Compound & Symmetry & Theory & Electronic band gap at the r2SCAN level without SOC [eV] & lab value \\
\hline
Cu2AuPSe4 & I-42m, #121 & r²SCAN & 0.08 & - \\
HgCl2 & Pnma, #62 & r²SCAN & 3.20 & optical gap 4.45 eV (300 K, optical absorption edge) \\
BaSrH2Cl2 & P4mm & r²SCAN & 4.16 & - \\
HfSnO4 & I4_1/a, #88 & r²SCAN & 3.83 & - \\
Cs2Li2GeO4 & P-1, #2 & r²SCAN & 4.39 & - \\
FrK2Sc(PO4)2 & P-3m1, #164 & r²SCAN & 4.77 & - \\
YSiS3 & P21/c & r²SCAN & 2.44 & - \\
CsHBr2 & I4/mcm, #140 & r²SCAN & 5.36 & - \\
C3H10N2TeZn & Pbcm, #57 & r²SCAN & 3.66 & - \\
BiI2F & Immm, #71 & r²SCAN & 2.67 & - \\
ordered chalcopyrite ZnSnP2 & - & r²SCAN & 1.25 & band gap 1.66 eV (298 K, direct) \\
Ag2CdGeS4 & Pna2_1, #33 & r²SCAN & 1.32 & band gap 2.32 eV (orthorhombic, Pna2_1) \\
KLa2CuSe4 & Cmcm, #63 & r²SCAN & 1.21 & - \\
Rb2RuO2F4 & C2/m, #12 & r²SCAN & 1.44 & - \\
Rb2Ti4H3F21 & P-1, #2 & r²SCAN & 5.21 & - \\
cubic MoF6 & - & r²SCAN & 4.72 & - \\
NaBa2TcN4 & Pmmn, #59 & r²SCAN & 1.59 & - \\
La2MoO6 & P2_1/c, #14 & r²SCAN & 2.73 & La2MoO6 (I-42m): band gap 3.65 eV (powder, absorption edge from reflection spectrum) \\
C6H2CaO4S & Pbcm, #57 & r²SCAN & 2.99 & - \\
La2Te4O11 & C2/c, #15 & r²SCAN & 3.87 & - \\
pyrochlore Cd2Sb2O7 & - & r²SCAN & 1.32 & - \\
RhGeSe & P2_1, #4 & r²SCAN & 0.39 & - \\
RbMgPO4 & Pnma & r²SCAN & 4.94 & - \\
Pb2SbI & R-3m & r²SCAN & 0.12 & - \\
Cu4Sn7S16 & R3m, #160 & r²SCAN & 0.05 & Cu4Sn7S16 (rhombohedral, R-3m): band gap 0.63 eV (powder, 300 K, UV-Vis diffuse reflectance) \\
Cu2In2Hf3Se8 & C2/m, #12 & r²SCAN & 0.81 & - \\